Simulation summary

crystal  symmetry  system  measured  functional  remark  result
NiAs-type nickel(II) telluride  #194  -  -  RPBE  -  N(E) within ~0.2 eV of E_F 0.605 states/eV per atom
Cu₂Ru  #139  keeping the RuAl₂ lattice  -  PBEsol  -  N(E) within ~0.2 eV of E_F 1.194 states/eV per atom; average electron speed at the Fermi level 2.761 10⁵ m/s; spin polarisation in the vicinity of the Fermi level -32.08 %; largest local magnetic moment (spin contribution) 1.130 μ_B
TaP  P63/mmc  -  -  PBEsol  -  N(E) within ~0.2 eV of E_F 0.340 states/eV per atom; polarization-averaged intraband plasma energy 3.383 eV; in-plane Drude plasma frequency 3.385 eV; unscreened plasma frequency along c 3.380 eV; product of resistivity and electron mean free path, averaged over directions 19.47 10⁻¹⁶ Ω m²; (ρλ)_ab 19.32 10⁻¹⁶ Ω m²
CuAl  #129  keeping the TiCu lattice  -  LAK  -  N(E) within ~0.2 eV of E_F 0.273 states/eV per atom; average electron speed at the Fermi level 8.138 10⁵ m/s
TiHf₂N₃  #164  keeping the Hf₂ZrN₃ lattice  -  PBEsol  -  N(E) within ~0.2 eV of E_F 0.375 states/eV per atom
NbZrCN (11-20) surface  #156  d_slab = 7.8 Å  -  PBEsol  -  N(E) within ~0.2 eV of E_F 0.557 states/eV per atom
δ-WN  P-6m2  -  -  LDA  -  N(E) within ~0.2 eV of E_F 0.483 states/eV per atom
rock-salt zirconium carbide  -  4 GPa  -  PBE  -  N(E) within ~0.2 eV of E_F 0.152 states/eV per atom; average electron speed at the Fermi level 5.616 10⁵ m/s; polarization-averaged intraband plasma energy 3.170 eV; product of resistivity and electron mean free path, averaged over directions 31.50 10⁻¹⁶ Ω m²
HfSTe  -  two-dimensional crystal, parallel bilayer, Te-on-S stacking  -  LDA  -  N(E) within ~0.2 eV of E_F 0.240 states/eV per atom
NbAs (niobium arsenide)  #194  -  -  WC  -  N(E) within ~0.2 eV of E_F 0.480 states/eV per atom; average electron speed at the Fermi level 2.607 10⁵ m/s
Al₃Ag  #187  -  -  r2SCAN  -  N(E) within ~0.2 eV of E_F 0.313 states/eV per atom; average electron speed at the Fermi level 10.63 10⁵ m/s; polarization-averaged intraband plasma energy 8.855 eV; in-plane Drude plasma frequency 8.796 eV; unscreened plasma frequency along c 8.972 eV; product of resistivity and electron mean free path, averaged over directions 8.072 10⁻¹⁶ Ω m²
ScLa₃  -  (0001) thin film, roughly 8 Å in thickness, outermost La sites occupied by Lu  -  PBE  doubtful  N(E) within ~0.2 eV of E_F 1.931 states/eV per atom
Li  Im-3m  -  -  rSCAN  -  N(E) within ~0.2 eV of E_F 0.445 states/eV per atom; average electron speed at the Fermi level 9.195 10⁵ m/s
HfZr₂C  #194  keeping the Zr₂RuC lattice  -  r2SCAN  -  N(E) within ~0.2 eV of E_F 0.349 states/eV per atom
AlLaSi  #187  -  AlLaSi (I41md): plasma energy = 1.49 eV (single crystal, 295 K, infrared reflectivity)  r2SCAN  doubtful  N(E) within ~0.2 eV of E_F 0.228 states/eV per atom; unscreened plasma frequency along c 2.258 eV
Nb2ZrC3  P-3m1  on the lattice of Hf2ZrC3  -  optB88-vdW  -  N(E) within ~0.2 eV of E_F 0.335 states/eV per atom
Ta3Sn  Pm-3n  -  -  PBEsol  -  N(E) within ~0.2 eV of E_F 1.123 states/eV per atom
A15 trimolybdenum silicide  -  -  -  PBEsol  doubtful  N(E) within ~0.2 eV of E_F 0.491 states/eV per atom
BiNbCl  #156  -  -  rev-vdW-DF2  -  N(E) within ~0.2 eV of E_F 0.578 states/eV per atom; average electron speed at the Fermi level 4.203 10⁵ m/s
A15 SnV₃  -  -  -  PBE  -  N(E) within ~0.2 eV of E_F 1.440 states/eV per atom
AlCuRu₂  #119  keeping the Ag₂CuAl lattice  -  PBEsol  -  N(E) within ~0.2 eV of E_F 1.037 states/eV per atom; average electron speed at the Fermi level 2.292 10⁵ m/s; polarization-averaged intraband plasma energy 3.440 eV; in-plane Drude plasma frequency 3.619 eV; unscreened plasma frequency along c 3.050 eV; product of resistivity and electron mean free path, averaged over directions 11.62 10⁻¹⁶ Ω m²
face-centered cubic platinum  -  -  shear modulus = 63 GPa, Young's modulus = 170 GPa (fcc), C11 = 346.7 GPa (cubic, single crystal), C12 = 250.7 GPa (single crystal, 300 K)  PBE  -  N(E) within ~0.2 eV of E_F 1.893 states/eV per atom; average electron speed at the Fermi level 4.088 10⁵ m/s; isotropic shear modulus μ (Hill approximation) 48.82 GPa; Hill-averaged Young's modulus 137.6 GPa; elastic constant C11 290.7 GPa; elastic constant C12 232.3 GPa
AlSc₂Mg  -  (110) thin film, roughly 7 Å in thickness, outermost Mg sites occupied by Ag  -  PBEsol  -  N(E) within ~0.2 eV of E_F 0.874 states/eV per atom
B19 IrMo  #51  -  -  PBE  -  N(E) within ~0.2 eV of E_F 0.698 states/eV per atom; average electron speed at the Fermi level 5.563 10⁵ m/s
rutile-type ruthenium dioxide  -  -  -  PBE  -  N(E) within ~0.2 eV of E_F 0.596 states/eV per atom
diamond-cubic Ge  Fd-3m  +0.75% biaxial strain in the (001) plane  -  GFN1-xTB (tight binding)  -  N(E) within ~0.2 eV of E_F 0.023 states/eV per atom; elastic strain energy 0.878 meV per atom; average of the two in-plane principal stresses (tension taken as positive) 0.760 GPa
Al₃NSb₂  #119  -  -  PBEsol  -  N(E) within ~0.2 eV of E_F 0.193 states/eV per atom
Ta2VTiC2  P3m1  -  -  r2SCAN  -  N(E) within ~0.2 eV of E_F 0.570 states/eV per atom
Ru₃NbTi₂  #123  -  -  r2SCAN  -  N(E) within ~0.2 eV of E_F 0.479 states/eV per atom; polarization-averaged intraband plasma energy 4.109 eV; in-plane Drude plasma frequency 4.629 eV; unscreened plasma frequency along c 2.793 eV; product of resistivity and electron mean free path, averaged over directions 14.79 10⁻¹⁶ Ω m²; (ρλ)_ab 12.12 10⁻¹⁶ Ω m²
GaInP₂  #123  -  -  PBE+SOC  -  N(E) within ~0.2 eV of E_F 0.542 states/eV per atom
WVTiGe₆  #3  uniaxial strain ∥ [010]: -2.4%  -  r2SCAN  -  N(E) within ~0.2 eV of E_F 0.428 states/eV per atom
VS₂ (vanadium disulfide)  -  two-dimensional crystal, parallel bilayer, S-on-V stacking  -  LDA  -  N(E) within ~0.2 eV of E_F 0.948 states/eV per atom; largest local magnetic moment (spin contribution) 0.002 μ_B